Compound	Symmetry	Case	experiment	Functional	Remark	Surface electron affinity χ [eV]
(10-1)-oriented beta-K2Hg3Ge2S8 surface	-	terminated by 2 S over 2 S and Ge, from the bulk band edges	-	HSE	-	3.76
Pt3TiTeSe7	Cm	sheet, 2 monolayers	-	TASK	doubtful	5.15
(11-20)-oriented MgLa2HfO6 surface	R-3	d_slab = 8.6 Å	-	vdW-DF-C09	-	1.94
(001)-oriented Mg3Ta2O8 surface	C2/c	terminated by Mg over O, from the bulk band edges	-	HSE	-	2.27
Mg2CdZn2Te5	I-4m2	(001) surface, ending in half a plane of Cd over Te, from the bulk band edges	-	HSE	-	3.21
(110)-oriented MgCdGe2P4 surface	I-4	terminated by P over MgGe, from the bulk band edges	-	r²SCAN	-	3.64
NaInGe2O6	C2/c	(110) surface, ending in O over InO, from the bulk band edges	-	r²SCAN	-	4.39
(100)-oriented Si4CGe3 surface	I-42m	d_slab = 10.5 Å	-	r2SCAN+SOC	-	4.69
(100)-oriented orthorhombic barium disilicide surface	-	terminated by Ba over Si, Ba and 3 Si, from the bulk band edges	BaSi2 (Pnma): surface electron affinity 3.2 eV (film)	HSE	-	2.30
InSbSSe2	P3m1	sheet, 1 monolayer	-	HLE17	doubtful	5.55
(001)-oriented Co(BF4)F surface	C2/c	terminated by half a plane of Co over F, from the bulk band edges	-	r2SCAN+U	-	4.20
Na2LiAlF6	P21/c	(001) surface, ending in half a plane of Na over F, from the bulk band edges	-	HSE	-	-0.82
La(H2PO2)3·H2O	P-1	(1-10) surface, ending in H over H2O, PO, 2 H, O, PO, H, LaP and 2 O, from the bulk band edges	-	r2SCAN+rVV10	-	1.41
(010)-oriented ordered CdTe0.25Se0.75 surface	Pmm2	terminated by CdTe over CdSe, from the bulk band edges	-	r2SCAN+rVV10	-	4.80
(001)-oriented BaMg2O3 surface	Immm	terminated by BaO over Mg, from the bulk band edges	-	r²SCAN	-	-0.37
(001)-oriented BaTeS3 surface	Pnma	terminated by S over Ba, from the bulk band edges	-	HSE	-	2.55